At the r2SCAN+rVV10 level, BaAg2GeTeS3 (P1) shows a 45 component of the elastic stiffness tensor in Voigt notation of 1.4 GPa, a 46 component of the elastic stiffness tensor in Voigt notation of -0.3 GPa and a 56 component of the elastic stiffness tensor in Voigt notation of -5.5 GPa.
According to r2SCAN meta-GGA, orthorhombic LiNSr (#62) has a calculated smallest direct band-gap energy E_g,dir of 1.17 eV.
At the r2SCAN meta-GGA level, tetragonal Fe3PtRh2 (#123) shows a magnetic moment of 0.00 Bohr magnetons per atom.
According to DFT (PBEsol), hexagonal C2Lu4SbSn (#187) has an atomic volume of 19.7 Å3/atom.
According to r2SCAN shifted to the HSE06 gap, wurtzite beryllium selenide has a long-wavelength refractive index of 2.35, an ε_∞ of 5.53, an index of refraction n for 589 nm light of 2.43, a static electronic birefringence of 0.024, an optical anisotropy Δn (589 nm) of 0.028 and an Abbe number V_d of 25. In the lab, BeSe (F-43m) shows an electronic permittivity of 6.1.
At the r2SCAN meta-GGA level, rhombohedral NaO2Tl (#166) shows an ε_∞ of 4.70, an ε_ion of 8.66, a RI of 2.17, a birefringence of 0.391, a normal-incidence reflectivity from ε_∞ of 0.136 and an α_e of 7.08 Å³ per formula unit.
According to r2SCAN+U, orthorhombic barium manganese fluoride (#36) has a ΔE_hull of 0.0 meV atom⁻¹ and a crystallographic density D_x of 4.66 g/cc. Experimentally, it has a density of 4.59 g/cm³.
According to r2SCAN meta-GGA, BaSr5Au4 (C2/m) has an atomic volume of 34.3 Å3/atom.
According to r2SCAN+rVV10, monoclinic Ba2BePaS5 (#4) has a centroid of the occupied S 3p PDOS (E_VBM = 0) of -3.40 eV.
According to r2SCAN meta-GGA, the (10-14) surface of rhombohedral CoNi3 (#166) (top layer CoNi3, then CoNi3) has a magnetic moment within the atomic spheres of the uppermost Ni atoms of 0.84 Bohr magnetons and a magnetic moment within the atomic spheres of the uppermost Co atoms of 2.03 Bohr magnetons.
At the r2SCAN meta-GGA level, hexagonal GeLaRh6Sb3 (#187) shows a worst-axis resistivity scaling figure of merit ρ_0 × λ of 20.1 ×10⁻¹⁶ Ω m².
At the HISS level, monoclinic MgSSeSn (#12) shows an atomic volume of 22.7 Å3/atom.
According to r2SCAN+rVV10 with HSE06 band edges, the point defect Se_{S} in rhombohedral ordered BaSe0.5S0.5 (#166) has an unpaired-spin count for q = +1 of 1 and an unpaired-spin count for q = 0 of 0.00.
According to r2SCAN+rVV10, USbTe (P4/nmm) has a G-modulus of 41.1 GPa, a Young's modulus of 102 GPa, a Poisson ratio of 0.24, a crystallographic density D_x of 9.36 g/cc, a K of 65.9 GPa and a universal elastic anisotropy index of 0.51.
According to r2SCAN meta-GGA, Hf2NiAg3 (P4mm) has a mean atoms-in-molecules (AIM) charge on Hf of 1.57 e, a mean atoms-in-molecules (AIM) charge on Ni of -0.83 e and a mean atoms-in-molecules (AIM) charge on Ag of -0.77 e.
At the r2SCAN with HSE06 band edges level, the point defect La_{Ba} in orthorhombic barium hexafluorohafnate (#67) (remark: further charges may be stable) shows an unpaired-spin count for q = +1 of 0.00 and an unpaired-spin count for q = 0 of 1.
At the r2SCAN+rVV10 level, orthorhombic ordered BaTe0.25Se0.5S0.25 (#74) shows a mean atoms-in-molecules (AIM) charge on Ba of 1.44 e, a mean atoms-in-molecules (AIM) charge on Te of -1.38 e, a mean atoms-in-molecules (AIM) charge on Se of -1.44 e and a mean atoms-in-molecules (AIM) charge on S of -1.49 e.
At the r2SCAN+rVV10 level, triclinic C4H13NO6P2Zn (#2) shows an in-plane electron mass of 1.3 m_0, a DOS effective mass m_d* of the conduction band of 1.6 m_0, a N_c at 300 K of 5.2e+19 cm⁻³, an E_CB2 − E_CB1 of 0.79 eV, a hole eff. mass of 5.0 m_0 and an in-plane hole effective mass of 3.3 m_0.
At the r2SCAN with HSE06 band edges level, Al on Si's site in SrTiSiO5 (C2/c) shows a (+3/0) transition level above the valence band of 0.91 eV, a (+3/0) transition level below the conduction band of 3.61 eV, a (0/-1) acceptor level above the valence band of 1.07 eV and a (0/-1) acceptor level below the conduction band of 3.45 eV.
At the r2SCAN meta-GGA level, tetragonal Cu8Ir (#139) (+1.5% uniaxial strain along [110]) shows an atomic volume of 11.8 Å3/atom.
At the DFT-LDA level, Na2MnSnCl6 (R3) shows a magnetic moment of 0.50 Bohr magnetons per atom.
According to r2SCAN meta-GGA, the (10-10) surface of hexagonal Ba3Ir2MgO9 (#194) (top layer half a plane of Ba2Mg2, then O) has a half the trace of the surface stress tensor (tensile positive) of -0.3 N/m.
According to r2SCAN+rVV10 with HSE06 band edges, a film of palmierite-type Ba3P2O8(01-15) on hexagonal CdSe(10-10) has a VBM of the film relative to the substrate of -2.11 eV and a CBM of the film relative to the substrate of 3.49 eV.
According to r2SCAN meta-GGA, monoclinic glycine silver nitrate (#14) has a r2SCAN band gap before spin-orbit correction of 2.88 eV.
At the r2SCAN+U level, GaMo2O6 (Pc) shows an atomic volume of 10.9 Å3/atom.
At the r2SCAN meta-GGA level, monoclinic O10Se2Zn2 (#14) shows a DOS effective mass m_d* of the conduction band of 16 m_0, a N_c at 300 K of 1.6e+21 cm⁻³, a ΔE to next CB (same spin) of 0.00 eV, an E_CBM(opposite spin) − E_CBM of 0.32 eV, a hole DOS effective mass of 21 m_0 and a N_v at 300 K of 2.5e+21 cm⁻³.
At the r2SCAN meta-GGA level, orthorhombic ordered Ba0.4Ca0.6 (#64) shows a closest Ca–Ca contact distance of 3.78 Å and a minimum Ba–Ca interatomic distance of 3.96 Å.
At the r2SCAN+rVV10 level, cubic La6SrTe8 (#225) shows an incompressibility of 50 GPa.
According to r2SCAN+rVV10, monoclinic ordered Rb0.25K0.25Na0.5I (#10) has a ΔE_hull of 16 meV atom⁻¹, an E_coh per atom of 2.80 eV/atom, a crystallographic density D_x of 3.62 g/cc and an E_form (SOC) of -1.557 eV/atom.
At the HSE06 hybrid DFT level, cubic Rh3RuSr8 (#221) shows a minimum optical phonon frequency ω_min at the Γ point (imaginary modes negative) of -44.61 cm⁻¹.
At the r2SCAN+U+rVV10 level, triclinic Co3O5Te (#2) shows an enthalpy of formation of -1.14 eV/atom.
At the r2SCAN+rVV10 level, orthorhombic Ag2CaGeSe4 (#31) shows a hole effective mass along [001] of 1.0 m_0, a m_h* along a of 1.6 m_0 and an effective hole mass parallel to b of 2.5 m_0.